Compound & Space group & Case & Method & Remark & Result & expt. \\
\hline
ZrTi2Co & Cmcm & - & r²SCAN & - & elastic shear modulus 40.9 GPa; elastic modulus (E) 111 GPa; Poisson's ratio ν 0.35; density 6.09 g/cm³; bulk modulus 125 GPa; universal elastic anisotropy index 1.7 & - \\
enargite (Cu$_3$AsS$_4$) & - & W$_\text{As}$, on 1 of 4 sublattice sites & r²SCAN & - & energy of substitution -0.87 eV & - \\
SrTa2O6 & C2/m & at 600 K & r²SCAN & - & intragrain lattice thermal conductivity along a for a grain size of 100 nm 2.2 W/(m·K); lattice thermal conductivity along the b axis within a single 100 nm grain 4.3 W/(m·K); c-axis lattice thermal conductivity of a single 100 nm grain 1.7 W/(m·K) & - \\
K$_2$GeS$_6$O$_{21}$ & P$\bar{3}$ & - & r²SCAN shifted to the HSE06 gap & - & direct-transition absorption onset at α = 1 × 10⁴ cm⁻¹ 6.35 eV; calculated offset of the absorption onset above the band gap 0.12 eV; direct-transition absorption onset at α = 10 × 10⁴ cm⁻¹ 7.05 eV; direct-transition absorption coefficient α(589 nm) 0.00 per μm; maximum theoretical PV efficiency for a 0.5-micrometer-thick absorber (direct absorption only) 0.0 % & - \\
Mn$_2$Au$_3$Sb$_3$ & I$\bar{4}$m2 & - & r²SCAN+rVV10 & - & heat of formation -0.14 eV per atom & - \\
AgBi$_4$F$_{13}$ & I$\bar{4}$ & - & r²SCAN & - & C$_{11}$ 84.2 GPa; C$_{12}$ 33.6 GPa; C$_{13}$ 35.2 GPa; C$_{33}$ 99.7 GPa; C$_{44}$ 25.4 GPa; C$_{66}$ 34.1 GPa & - \\
RbAcVS$_4$ & P2$_1$/m & - & r²SCAN+rVV10 shifted to the HSE06 gap & - & index of refraction at 37° to the b-axis for a wavelength of 589 nm 2.18; refractive index at 589 nm at 40° to the c axis 2.24; refractive index at 589 nm in a direction 3° from the a axis 3.05 & - \\
Ba$_2$Sr$_2$Pt & C2/m & - & r²SCAN+rVV10 & - & C$_{11}$ 24.0 GPa; C$_{12}$ 7.4 GPa; C$_{13}$ 6.2 GPa; C$_{22}$ 27.9 GPa; C$_{23}$ 7.8 GPa; C$_{33}$ 26.8 GPa & - \\
Sr$_2$CaTeO$_6$ & P2$_1$/c & - & r²SCAN & - & clamped-ion dielectric permittivity ε(∞) 3.44; ionic dielectric constant 9.58; refraction index 1.85; optical anisotropy Δn 0.010; normal-incidence reflectivity from ε$_∞$ 0.089; high-frequency polarizability α$_∞$ 14.9 Å³ per formula unit & - \\
Ga$_2$AsSb(001)–HfGe$_2$ interface & - & - & r²SCAN with HSE06 band edges & this method failed a lab check: a barrier's change between two contacts on one III–V crystal; this method failed a lab check: a barrier's change between two nitrides or other such compounds on Si or Ge & electron injection barrier 0.244 eV; hole injection barrier 0.168 eV & - \\
C4H4Li2O6 & C2221 & - & r²SCAN+rVV10 & without LO-TO splitting & highest-frequency Γ mode without LO–TO splitting 3165 cm-1 & - \\
cubic perovskite rubidium calcium hydride & - & +2.4% (001) biaxial strain & G0W0+BSE & - & binding energy E$_{bind}$ of the lowest momentum-direct exciton 0.697 eV; energy of the lowest optically active exciton 5.097 eV; n(589 nm) with excitonic effects 1.815 & - \\
BaAg$_2$GeS$_4$ & I222 & - & r²SCAN & - & powder SHG coefficient 8.37 pm/V; maximum SHG coefficient d for parallel pump and harmonic polarizations 11.4 pm/V; Miller's delta 0.072 pm/V & - \\
magnesium metagermanate & R32 & - & PBEsol & - & lowest optical phonon frequency at Γ (imaginary shown as negative) 207.3 cm-1; average high-frequency dielectric constant 3.871; lattice thermal conductivity at 300 K, averaged over x, y and z 14.31 W/(m·K); κ$_L$ (⊥ c, 300 K) 13.17 W/(m·K); lattice thermal conductivity parallel to c (300 K) 16.60 W/(m·K); isotropic average of the lattice thermal conductivity tensor at 300 K in the absence of isotopic disorder 14.60 W/(m·K) & - \\
BaMg$_2$Pb$_3$S$_6$ & C2/m & - & HSE06 & - & calculated smallest direct gap 1.777 eV & - \\
MgInCr4Se8 & F-43m & at 300 K & r²SCAN & - & force from third-order IFCs as % of that from second-order IFCs at classical thermal displacements 19; percentage contribution of four-phonon processes to the scattering of heat-carrying phonons 5; 100 × κ$_C$/(κ$_P$ + κ$_C$) 3 & - \\
Ba$_3$HfZrTiO$_9$ & P3m1 & +2% (0001) biaxial strain & HSE06 & - & V/N 14.3 Å^3/atom & - \\
Fe$_{13}$Pt$_3$ & Amm2 & - & r²SCAN & - & Fe-3d N(E$_F$) per eV per Fe atom 0.46; Pt-5d N(E$_F$) per eV per Pt atom 0.30 & - \\
Ti$_3$Zn$_2$O & P4$_1$32 & - & PBEsol+DMFT & - & largest long-lived d-shell local moment in the paramagnetic state 0.298 μ_B; max. instantaneous d moment 1.668 μ_B; ratio of the quasiparticle effective mass to the band mass 1.357 & - \\
PtAuAg2 & R-3m & +2.4% uniaxial strain along [0001] & PET-MAD-S 1.6 (machine-learned potential) & - & total energy per atom referenced to zero strain 4.127 meV per atom; uniaxial stress (+ tensile, − compressive) 3.282 GPa & - \\
Na$_2$Zn$_3$(SeO$_3$)$_4$ & C2/c & - & PBE0 & - & heat of formation -1.24 eV per atom & - \\
CeTeS & Pnma & - & r²SCAN+rVV10 & - & V/N 25.0 Å^3/atom & - \\
MnNi$_2$Rh & P4/mmm & - & r²SCAN & - & reflectance (λ = 450 nm) 63 %; reflectance (λ = 550 nm) 61 %; reflectance (λ = 633 nm) 56 %; reflectance (λ = 650 nm) 56 % & - \\
Ta$_3$Ni$_2$Si & Fd$\bar{3}$m & V$_\text{Ta}^{×}$, at the Ta-rich extreme & r²SCAN & - & unrelaxed defect formation energy 2.74 eV; change in total magnetic moment 0.0 μ_B & - \\
K$_2$PbMgCl$_6$ & P2$_1$/c & - & r²SCAN+rVV10 & - & zz component of the K electric-field-gradient tensor in its principal axis system -0.91 ×10²¹ V/m²; potassium electric field gradient (EFG) asymmetry parameter 0.38; K quadrupolar coupling magnitude 1.33 MHz; K NQR frequency ν$_{NQR}$ (highest line) 0.681 MHz; zz component of the Pb electric-field-gradient tensor in its principal axis system -2.31 ×10²¹ V/m²; lead electric field gradient (EFG) asymmetry parameter 0.61 & - \\
amorphous 81.8In$_2$O$_3$·18.2GeO$_2$ & - & - & r²SCAN+rVV10 & a learned potential made the glass & density 6.657 g/cm³; elastic modulus (E) 102.828 GPa; average cation CN 5.517; bond length averaged over all bonds 2.130 Å; formation energy per atom -1.779 eV per atom & - \\
RhPt3Sn4 & P2/m & - & r²SCAN & - & ε″ (interband, 3 eV) 9.9; ε″ (interband, 5 eV) 9.6 & - \\
calcium titanium sulfide & Pnma & - & r²SCAN & - & mean net atomic charge of Ca from Bader analysis 1.53 e; mean net atomic charge of Ti from Bader analysis 1.88 e; mean net atomic charge of S from Bader analysis -1.14 e & - \\
SrRu3O12 & R3c & 99Ru Mössbauer spectrum & r²SCAN & - & Ru Mössbauer shift δ (w.r.t. Ru metal) 0.86 mm/s; Ru quadrupole interaction eQV_zz -0.77 mm/s; zz component of the Ru electric-field-gradient tensor in its principal axis system -9.90 ×10²¹ V/m²; ruthenium electric field gradient (EFG) asymmetry parameter 0.46 & - \\
ZnB2S4 & No. 82 & - & HSE06 & - & calculated band-gap energy 3.71 eV & - \\
tetradymite (Bi2Te2S) & R-3m & - & G₀W₀@r²SCAN & - & calculated E$_g$ (G0W0) 0.73 eV & band gap = 0.22 eV (polycrystal, from the Seebeck coefficient against temperature) \\
AgCNTe & Pnnm & - & WC & - & calculated band-gap energy 1.98 eV & - \\